First-principles data

At the r²SCAN with independent particles and HSE06's gap, where absorption reaches 1 per μm level, KY(TeO3)2 (Pnma) (on the r2SCAN structure) shows a computed optical gap of 4.61 eV.
At the G0W0 and the Bethe-Salpeter equation, for the lowest exciton, which may be dark or indirect level, Ge1 Na2 S4 Sr1 (R3c) (on the r2SCAN structure) shows a computed optical gap of 3.99 eV. Measurements on Ge1 Na2 S4 Sr1 (R3c) find a band gap of 3.8 eV (powder, optical absorption edge).
At the r²SCAN+rVV10 with independent particles and HSE06's gap, where absorption reaches 1 per μm level, Cs1 Ge1 Se4 Sm1 (P212121) (on the r2SCAN+rVV10 structure) (remark: by direct transitions alone, 0.18 eV above the indirect gap; 4f levels left out) shows a computed optical gap of 2.75 eV. In the lab, it shows a band gap of 2.2 eV.